{"compound": "AgCdCuSe4Sn", "space_group": "I-4", "system": "Ag-on-Cd antisite defect (Ag_Cd)", "method": "r2SCAN+rVV10 with HSE06 band edges", "(0/-) level relative to the valence band maximum [eV]": 0.05, "(0/-) level's depth below the conduction band minimum [eV]": 0.56}
{"compound": "InS3Sc", "space_group": "P2_1/m", "system": "p-type carriers", "method": "HSE06 + spin-orbit coupling", "S at carrier concentration 1e+18 cm⁻³ and T = 600 K [μV K⁻¹]": 599, "S at carrier concentration 1e+19 cm⁻³ and T = 600 K [μV K⁻¹]": 402, "S at carrier concentration 1e+20 cm⁻³ and T = 600 K [μV K⁻¹]": 214, "S at carrier concentration 1e+21 cm⁻³ and T = 600 K [μV K⁻¹]": 87}
{"compound": "alpha-tungsten monoboride", "space_group": "I4_1/amd", "method": "DFT (r2SCAN)", "atomic volume [Å³ per atom]": 10.3, "experimental value": "volume 10.27 Å³/atom (diffraction)"}
{"compound": "Al3Ga5O16Zn4", "space_group": "R-3m", "system": "wavelength: 213, thickness: 1000, diameter: 30, bias: 2, gap: G0W0, bands: semilocal", "method": "AMSET (on r2SCAN's bands)", "electron mobility in the photodiode [cm²/Vs]": 276.8, "hole drift mobility in the photodiode [cm²/Vs]": 20.0}
{"compound": "trigonal Ag2F (01-11) on a c-BN (110) substrate", "method": "r2SCAN+rVV10", "remark": "this method failed a lab check: work of separation", "ideal work of separation (W_sep) [J m-2]": 0.96}
{"compound": "IrNiCu2", "space_group": "C2/m", "system": "-1% biaxial strain in the (100) plane", "method": "PET-OMat-S (machine-learned potential)", "strain energy Es [meV/atom]": 3.251, "average in-plane stress (tensile positive) [GPa]": -4.279}
{"compound": "K2O4RbTc", "space_group": "I-42m", "method": "DFT (r2SCAN)", "energy above hull (E_hull) [meV/atom]": 10, "cohesive energy [eV atom⁻¹]": 4.22, "density ρ [g/cm³]": 3.52}
{"compound": "C11H9CuIN3O", "space_group": "P-1", "system": "p-type carriers", "method": "HSE06 + spin-orbit coupling", "remark": "The holes are so heavy that they may hop rather than move in bands, which the calculation assumes", "maximum S²σ/τ at 900 K [×10¹⁰ W/(m K² s)]": 0.46}
{"compound": "Br9Rb3Sb2", "space_group": "P-3m1", "system": "(10-10) facet, outermost layer RbBr, subsurface 2 Br, from the bulk band edges", "method": "r2SCAN+rVV10", "surface ionization potential (IP) [eV]": 5.39}
{"compound": "α-BaCu4S3", "method": "r2SCAN shifted to the HSE06 gap", "calculated energy difference ΔE (absorption onset minus band gap) [eV]": 0.42, "optical absorption edge at 10 μm⁻¹ (direct transitions only) [eV]": 2.70, "direct absorption coefficient at 589 nm [per μm]": 1.0, "ideal PCE at 0.5 μm absorber thickness (direct transitions only) [%]": 15.5}
{"compound": "YMoN3", "space_group": "P21/m", "system": "(010) surface, 3.6 Å film", "method": "DFT-LDA", "remark": "doubtful: it includes the strain energy of another functional's geometry", "surface energy [J m-2]": 1.29}
{"compound": "CuLaSn", "space_group": "P6_3/mmc", "method": "r2SCAN + spin-orbit coupling", "remark": "The undoped crystal's own electrons and holes change the coefficient by 10 μV/K or more up to 10²⁰ per cm³ at 300 K, up to 10²¹ at 600 K and up to 10²¹ at 900 K, and the second set's often at heavier doping and lower temperature too. Those values, of which some even have their sign reversed, hang on the overlap, and on giving electrons and holes the same relaxation time. r2SCAN can close a real gap. HSE06 gives these bands no gap", "undoped conductivity σ divided by scattering time τ at 300 K [×10¹⁸ per Ω m s]": 78, "undoped conductivity σ divided by scattering time τ at 600 K [×10¹⁸ per Ω m s]": 77, "undoped conductivity σ divided by scattering time τ at 900 K [×10¹⁸ per Ω m s]": 78}
{"compound": "CdO4U", "space_group": "R-3m", "method": "revTPSS", "directionally averaged hole effective mass (harmonic mean) [m_0]": 1.357}
{"compound": "Ti5Al2C3", "space_group": "R-3m", "system": "dilute Zr solute", "method": "DFT (r2SCAN)", "remark": "it replaces Ti; with a chemical potential of -0.66 eV for the replaced atom", "enthalpy of dissolution of the solute from its elemental form [eV]": -0.26}
{"compound": "Zr19.1Ta10.3Nb1.9O68.7 glass", "method": "DFT (r2SCAN)", "remark": "a learned potential made the glass", "low-frequency dielectric constant": 21.171}
{"compound": "HfZr3", "space_group": "Pmm2", "method": "DFT (r2SCAN)", "unscreened Drude ħω_p [eV]": 3.91, "lowest plasmon energy [eV]": 8.07, "plasmonic figure of merit −ε′/ε″ at 633 nm": 0.11, "fraction of incident sunlight absorbed by an opaque specimen [%]": 38, "light transmittance τv of a 10 nm layer [%]": 15, "spectral extent of optical hyperbolicity [eV]": 0.00}